cubic YP(100) covered by cubic Ta3Al2C(110) by r2SCAN+rVV10 -> work of separation 1.90 J/m², shortest distance across 2.45 Å, contact potential 0.31 eV
rhombohedral Sc3Hf3TiN8 in No. 166 by DFT (r2SCAN) -> states at Fermi level with spin-orbit coupling 0.11 per eV per atom, cohesive energy with spin-orbit coupling 6.84 eV/atom
TeSO4 in Cc by DFT (r2SCAN) -> elastic constant (C44) 20.7 GPa, elastic constant (C55) 17.8 GPa, elastic constant (C66) 28.3 GPa, elastic constant (C15) 18.7 GPa, elastic constant (C25) -6.1 GPa, elastic constant (C35) -1.4 GPa
cubic Sm2Ru3Sn5 in No. 217 by DFT (r2SCAN) -> bulk modulus 117 GPa
NbRuRhCu in Pmmm, on the lattice of NbRuNiCu by hybrid DFT (HSE06) (remark: without LO-TO splitting) -> highest zone-center phonon 273 cm-1
orthorhombic La6Co2Zn in No. 71 by DFT (r2SCAN) -> formation energy -0.08 eV/atom
YbHg2 in P6/mmm by DFT (r2SCAN) -> nearest neighbours (Hg–Hg) 2.83 Å, nearest neighbours (Yb–Hg) 3.33 Å
BaMnCoP2 in I-4m2 by PET-OMat-S (machine-learned potential) -> bulk modulus 79 GPa
tetragonal La2Pt2Au (101) surface in No. 127, 12.1 Å film by DFT (PBEsol) -> work function 2.84 eV
monoclinic Na2AsBr5 in No. 5 by hybrid DFT (HSE06) -> calculated least direct gap 2.51 eV, calculated band gap with spin-orbit coupling 2.40 eV
triclinic Tl2HgUI6 in No. 1 by r2SCAN+U -> energy above hull 75 meV/atom, density 5.34 g/cm³
H-phase Ti2CS by rev-vdW-DF2 -> bulk modulus 187 GPa [measured: bulk modulus = 140 GPa (hexagonal MAX phase, polycrystal, 298 K, sound velocities)]
CuSCN in P63mc by hybrid DFT (HSE06) -> calculated least direct gap 3.64 eV [measured: CuSCN (rhombohedral beta-CuSCN, R3m): smallest direct gap = 3.84 eV (film, UV-vis absorption)]
ZnInGa2 in P4/mmm by DFT (r2SCAN) -> unscreened plasma energy of free electrons 10.20 eV, least unscreened plasma energy over polarisations 9.50 eV, lowest plasmon 12.52 eV, plasmonic quality −ε1/ε2 at 633 nm 2.7, sunlight absorbed by an opaque piece 9 %, daylight through a 10 nm film 10 %
triclinic C4H14Br4N2Pb (-111) surface in No. 2, top layer Br, then HBr, 4 H, H2Br, H, C, HBr, N and C2NH3, from the bulk band edges by r2SCAN+rVV10 -> surface electron affinity 3.20 eV
rhombohedral TmAu3Al7 in No. 167 by DFT (r2SCAN) -> phonon energy below which half of the resistivity at 77 K lies 11 meV